Q: What does r²SCAN give for RbNaO [R-3m]?
A: The average κL at 300 K is 1.754 W/(m·K), the lattice contribution to the thermal conductivity normal to the c axis at 300 K is 2.428 W/(m·K) and the average lattice thermal conductivity of the isotopically pure crystal at 300 K is 1.756 W/(m·K).

In experiments on GaP (F-43m), the thermal conductivity is 110 W/(m K) (298 K, undoped). In experiments on unstrained GaP (F-43m), the thermal conductivity is 100 W/(m K) (300 K) and the thermal conductivity is 77 W/(m K) (300 K, handbook value).
Task: estimate the PET-MAD-S 1.6 (machine-learned potential) result for wurtzite gallium monophosphide (under biaxial strain of +1.5% in the (11-20) plane).
Answer: average κL at 300 K 79.10 W/(m·K), lattice contribution to the thermal conductivity normal to the c axis at 300 K 81.81 W/(m·K), lattice thermal conductivity parallel to c (300 K) 73.69 W/(m·K) and average lattice thermal conductivity of the isotopically pure crystal at 300 K 84.54 W/(m·K)